{"compound": "Cu₄TiPbS₄Se₂", "space_group": "Cm", "method": "PET-MAD-S 1.6 (machine-learned potential)", "B0 [GPa]": 67}
{"compound": "YO(NO₃)", "space_group": "Aem2", "method": "r2SCAN+rVV10", "avg. Bader charge (Y) [e]": 2.26, "avg. Bader charge (N) [e]": 0.92, "avg. Bader charge (O) [e]": -0.79}
{"compound": "antiperovskite Mn₃SnN", "space_group": "Pm3̄m", "method": "r2SCAN", "avg. Bader charge (Mn) [e]": 0.75, "avg. Bader charge (Sn) [e]": -0.59, "avg. Bader charge (N) [e]": -1.65}
{"compound": "Cs9In5Si7O26", "space_group": "P1", "method": "r2SCANh", "computed smallest valence-to-conduction band separation at the same k-point [eV]": 2.80, "density ρ [g/cm^3]": 4.85, "energy above the lowest-energy combination of other phases [meV per atom]": 71}
{"compound": "Nb₃VS₆", "space_group": "P6₃22", "method": "r2SCAN", "⟨V_Bader⟩(Nb) [Å^3]": 13.2, "⟨V_Bader⟩(V) [Å^3]": 9.9, "⟨V_Bader⟩(S) [Å^3]": 21.4}
{"compound": "GeO2", "space_group": "C2", "method": "r2SCAN", "avg. Bader charge (Ge) [e]": 2.53, "avg. Bader charge (O) [e]": -1.26}
{"compound": "Hf₂TaNbGe₂", "space_group": "Immm", "method": "r2SCAN", "shortest Ta–Nb distance [Å]": 2.72, "shortest Hf–Ge distance [Å]": 2.77}
{"compound": "Ca2Cu3O5", "space_group": "Cmmm", "system": "Ag substituting for Ca, 1 in 8", "method": "HSE06", "near-Fermi-level density of states (DOS, window half-width ≈ 0.4 eV) [states/eV per atom]": 0.210}
{"compound": "AgCuSnTe₃", "space_group": "P2₁/m", "method": "r2SCAN+rVV10", "tin electric field gradient (Vzz) [×10²¹ V/m²]": -2.18, "asymmetry parameter η of the Sn EFG tensor": 0.94}
{"compound": "sinoite (Si₂N₂O)", "system": "pair made of a vacant silicon site and fluorine on the oxygen site", "method": "HSE06", "remark": "the host may rearrange around F_O–v_Si(+1); a lower state of v_Si(+1) may be missing; v_Si can rearrange into a lower defect", "Eb (Fermi level at the valence band maximum, positive if bound) [eV]": 2.23}
{"compound": "LiY(CO₃)₂", "space_group": "I4̄2d", "method": "an estimate of Ce³⁺'s light (PBEsol ΔSCF and a learned potential's force constants)", "estimated Ce³⁺ Stokes shift [eV]": 0.54, "estimated spectral width of each of the two luminescence bands of trivalent cerium at 300 K [meV]": 293}
{"compound": "Rb₃KIn₄As₄H₄", "space_group": "R3m", "method": "HSE06", "computed direct band gap [eV]": 1.514}
{"compound": "WS2", "space_group": "P-6m2", "system": "(0001) surface, ending in S over W, S, S, W, S and S, from the bulk band edges", "method": "HSE06", "surface electron affinity χ [eV]": 3.84, "lab value": "WS2 (R3m): surface electron affinity = 3.62 eV (film, 1 layer, inverse photoemission with UPS)"}
{"compound": "SrSnO3", "space_group": "P21/c", "method": "r2SCAN", "stiffness coefficient c44 [GPa]": 71.0, "stiffness coefficient c55 [GPa]": 62.2, "stiffness coefficient c66 [GPa]": 51.3, "stiffness coefficient c15 [GPa]": -19.5, "stiffness coefficient c25 [GPa]": 14.2, "stiffness coefficient c35 [GPa]": 4.4}
{"compound": "Ga₇BN₈", "space_group": "Cm", "system": "free carriers (electrons)", "method": "HSE06 + SOC", "900 K Seebeck coefficient when doped to 1e+18 carriers per cubic centimeter [μV/K]": -460, "900 K Seebeck coefficient when doped to 1e+19 carriers per cubic centimeter [μV/K]": -267, "900 K Seebeck coefficient when doped to 1e+20 carriers per cubic centimeter [μV/K]": -104}
{"compound": "Ge2S3Se", "space_group": "Pm", "system": "-1% biaxial strain in the (100) plane", "method": "mBJ", "computed direct band gap [eV]": 0.989}
{"compound": "BaLuAgTeS₂", "space_group": "P2₁/m", "method": "r2SCAN+rVV10", "lutetium electric field gradient (Vzz) [×10²¹ V/m²]": 7.54, "asymmetry parameter η of the Lu EFG tensor": 0.42, "magnitude of CQ(Lu) [MHz]": 636, "Lu NQR frequency ν_NQR (highest line) [MHz]": 134, "tellurium electric field gradient (Vzz) [×10²¹ V/m²]": 26.1, "asymmetry parameter η of the Te EFG tensor": 0.03}
{"compound": "W5Mo3", "space_group": "R32", "method": "MACE-MPA-0 (machine-learned potential)", "E_form [eV atom⁻¹]": 0.14}
{"compound": "magnesium iodide (0001) grown on gallium germanium telluride (0001)", "method": "r2SCAN+rVV10", "work of separation per unit area [J/m2]": 0.219, "shortest interfacial contact distance [Å]": 4.21, "interface dipole potential step ΔV [eV]": -0.213}
{"compound": "Al2S3", "space_group": "R-3c", "method": "PBEsol, with HSE06's band energies", "ρ_acoustic/ρ_total for holes, to the nearest 5% [%]": 5, "hole momentum relaxation time [fs]": 20, "mobility of holes in the c direction for tetragonal, trigonal or hexagonal symmetry [cm² V⁻¹ s⁻¹]": 32, "μh (best axis, full matrix elements) [cm² V⁻¹ s⁻¹]": 46, "magnitude of the thermoelectric power α for hole doping of 10¹⁸ cm⁻³ within that model [μV/K]": 560, "hole density-of-states effective mass (HSE06 bands) [m_0]": 2.66}
{"compound": "Cs₄KLiFe₂F₁₂", "space_group": "R3̄m", "system": "neutral vacant cesium site, site 6c at 0 0 0.29, Cs-rich", "method": "r2SCAN+U", "change in total magnetic moment [μ_B]": 1}
{"compound": "TaV₁₄Mo", "space_group": "Cmmm", "method": "r2SCAN", "5d orbital population per Ta atom (occupied states)": 4.2, "occupied Ta 5d band center relative to the Fermi level [eV]": -1.96, "3d orbital population per V atom (occupied states)": 4.0, "occupied V 3d band center relative to the Fermi level [eV]": -1.42, "4d orbital population per Mo atom (occupied states)": 5.5, "occupied Mo 4d band center relative to the Fermi level [eV]": -2.17}
{"compound": "alpha-quartz SiO₂", "space_group": "P3₂21", "system": "arsenic on the silicon site", "method": "r2SCAN", "(+1/−1) thermodynamic transition level above the valence band edge [eV]": 3.46}
{"compound": "orthorhombic barium titanate (100)/potassium phosphide (0001) heterointerface", "method": "r2SCAN+rVV10 with HSE06 band edges", "valence band offset (film relative to the substrate) [eV]": -3.08, "conduction band offset (film relative to the substrate) [eV]": -0.44}